LDA gives Pb2AgCa in P4/nmm (remark: without LO-TO splitting) a highest Γ-point phonon frequency of 184 1/cm. r²SCANh predicts that wolframite-type WMgO4 in P2/c (remark: without LO-TO splitting) has a highest Γ-point phonon frequency of 938 1/cm. In the lab, it shows a highest zone-centre phonon of 917 cm⁻¹ (Raman spectroscopy).